DFT results

Crystal & Space group & Case & Method & Remark & Result & expt. \\
\hline
Na$_{3}$Li(SO$_{4}$)$_{2}$·6H$_{2}$O & R3c & - & SCAN & - & theoretical least direct gap 5.92 eV & - \\
Ti$_{5}$Te$_{4}$ & I4/m & - & LDA & - & volume 20.5 Å³/atom & volume = 21.65 Å³/atom (diffraction) \\
KNO$_{3}$-IV & - & electrons in the conduction band & r²SCAN + SOC & The electrons are so heavy that they may hop rather than move in bands, which the calculation assumes & Seebeck coefficient at 600 K (doping 1e+18 per cm³) -805 μV/K; Seebeck coefficient at 600 K (doping 1e+19 per cm³) -606 μV/K; Seebeck coefficient at 600 K (doping 1e+20 per cm³) -408 μV/K; Seebeck coefficient at 600 K (doping 1e+21 per cm³) -208 μV/K & - \\
Mg$_{3}$Li$_{2}$Ge$_{2}$Se$_{8}$ & Pc & - & r²SCAN & - & net moment 0.00 μB/atom & - \\